DFT-r2SCAN run on CaCu6Sb2 in #123 finished: zz component of the Ca electric-field-gradient tensor in its principal axis system = 0.59 ×10²¹ V/m², electric field gradient asymmetry η at the calcium nucleus = 0.00, unsigned quadrupole coupling constant (QCC) of Ca = 0.584 MHz, highest NQR transition frequency for Ca = 0.125 MHz, zz component of the Sb electric-field-gradient tensor in its principal axis system = 18.8 ×10²¹ V/m², electric field gradient asymmetry η at the antimony nucleus = 0.00
DFT-r2SCAN run on HfZr3Zn8 in #156 finished: abs(m_spin) on Hf (SOC) = 0.61 μ_B, abs(m_spin) on Zr (SOC) = 0.74 μ_B, total m_s (with SOC) = 4.61 μB per formula unit
DFT-r2SCAN run on Ga3O3(PO4) in #160 finished: one-dimensional rms displacement of Ga atoms at 298 K = 0.066 angstrom, one-dimensional rms displacement of P atoms at 298 K = 0.067 angstrom, one-dimensional rms displacement of O atoms at 298 K = 0.092 angstrom
RPBE run on Nb4CoGe in #124 (remark: +1.41 eV and +1.16 eV on other faces) finished: hydrogen adsorption energy minus nitrogen adsorption energy calculated with the RPBE functional = 1.54 eV
DFT-r2SCAN run on ThRhAl in #189 finished: Th 6d orbital occupancy per atom = 2.8, E_F-referenced center of mass of the occupied Th 6d partial DOS = -2.59 eV, Th 5f orbital occupancy per atom = 0.6, E_F-referenced center of mass of the occupied Th 5f partial DOS = -1.89 eV, Rh 4d orbital occupancy per atom = 8.3, E_F-referenced center of mass of the occupied Rh 4d partial DOS = -2.88 eV
r²SCAN+rVV10 run on BiAlO3 in R-3 finished: heat capacity per unit mass at constant volume and 298 K = 0.318 J g⁻¹ K⁻¹
DFT-r2SCAN run on Rh6Ga5Al in #71 finished: Rh 4d orbital occupancy per atom = 8.4, E_F-referenced center of mass of the occupied Rh 4d partial DOS = -3.39 eV, Ga 4s orbital occupancy per atom = 1.0, E_F-referenced center of mass of the occupied Ga 4s partial DOS = -8.45 eV, Ga 4p orbital occupancy per atom = 2.1, E_F-referenced center of mass of the occupied Ga 4p partial DOS = -5.02 eV
HSE06 with spin-orbit coupling run on Rb3Sb2Br9 in P-3m1, on the r2SCAN+rVV10 structure finished: theoretical direct band gap = 2.22 eV [experiment: optical gap 2.48 eV (at an unstated temperature)]
HSEsol run on TiRu2Pt2Al3 in #99 finished: DOS near E_F (about ±0.4 eV) = 0.201 states/eV per atom
DFT-r2SCAN run on ScMgPt6 in P4/mmm finished: C11 = 303 GPa, C12 = 165 GPa, C13 = 167 GPa, C33 = 299 GPa, C44 = 116 GPa, C66 = 112 GPa
DFT-HSE06 run on Ti4RhPd in P4/mmm finished: lowest optical phonon frequency at Γ (imaginary shown as negative) = 101.1 cm-1
r²SCAN+rVV10 run on diaboleite (Pb2Cu(OH)4Cl2) finished: C11 = 93.4 GPa, C12 = 26.4 GPa, C13 = 22.0 GPa, C33 = 53.9 GPa, C44 = 11.3 GPa, C66 = 18.1 GPa
DFT-HSE06 run on Ba2ThO4 in #55 finished: theoretical direct band gap = 4.70 eV, theoretical E_g (with SOC) = 4.30 eV, mass density = 7.05 g cm⁻³, formation energy with respect to competing phases = -22 meV per atom
DFT-HSE06 run on BaZnCl4 in #60, (001)-oriented surface, terminated by Cl over Cl and BaZn, from the bulk band edges finished: E_vac − E_CBM = 2.4 eV
DFT-PBEsol run on Ba4SbSe2Br in I4/mmm, neutral Ba vacancy (next to 2 Br, 2 Sb and 2 Se), 32-atom cell finished: average displacement of first-nearest-neighbor atoms away from the defect site = 0.136 angstrom, displacement d_max of the most displaced host atom = 0.312 angstrom
HSE06 with spin–orbit coupling run on Ca3PbH2 in #63 finished: undoped Seebeck coefficient α at 300 K (scattering rate ∝ DOS) = -197 μV K⁻¹, undoped Seebeck coefficient α at 600 K (scattering rate ∝ DOS) = -171 μV K⁻¹, undoped Seebeck coefficient α at 900 K (scattering rate ∝ DOS) = -170 μV K⁻¹
DFT-r2SCAN run on Rb2KSbF6 in #146, 121Sb Mössbauer resonance finished: δ_IS (Sb, rel. to InSb) = -8.18 mm/s, nuclear quadrupole coupling constant of antimony = 8.25 mm/s, zz component of the Sb electric-field-gradient tensor in its principal axis system = -18.8 ×10²¹ V/m², electric field gradient asymmetry η at the antimony nucleus = 0.00
DFT-r2SCAN run on ZrTi2NiPd3As4 in #6 finished: density of electronic states at ε_F = 0.18 per eV per atom
r²SCAN+rVV10 with HSE06 band edges run on Mg2HgTe3 in #9, tellurium on the mercury site (Te_Hg), in the growth that favours it most finished: formation energy in the +2 charge state with the Fermi level at the valence band maximum = 0.71 eV, formation energy in the +1 charge state with the Fermi level at the valence band maximum = 1.02 eV, formation energy in the 0 charge state with the Fermi level at the valence band maximum = 1.65 eV, formation energy in the -1 charge state with the Fermi level at the valence band maximum = 3.16 eV, formation energy in the -2 charge state with the Fermi level at the valence band maximum = 4.70 eV
DFT-r2SCAN run on LaPtBN in #129 finished: B 2p orbital occupancy per atom = 2.1, E_F-referenced center of mass of the occupied B 2p partial DOS = -5.32 eV, N 2p orbital occupancy per atom = 3.9, E_F-referenced center of mass of the occupied N 2p partial DOS = -4.34 eV
DFT-r2SCAN run on YHfCo2Zn in #44 finished: mean Bader charge on yttrium atoms = 1.51 e, mean Bader charge on hafnium atoms = 1.29 e, mean Bader charge on cobalt atoms = -1.16 e, mean Bader charge on zinc atoms = -0.49 e
DFT-r2SCAN run on TaNbC2 in R-3m finished: enthalpy of formation = -0.7 eV atom⁻¹
r²SCAN+rVV10 run on MgMoO4(110) grown on InP(110) finished: work of separation = 0.347 J/m^2, shortest distance across the interface = 2.31 angstrom, interface dipole potential step ΔV = -0.435 eV
DFT-PBEsol run on LaInSi2 in P-3m1, -1.5% biaxial strain in the (11-20) plane (remark: without LO-TO splitting) finished: highest-frequency Γ mode without LO–TO splitting = 321 cm-1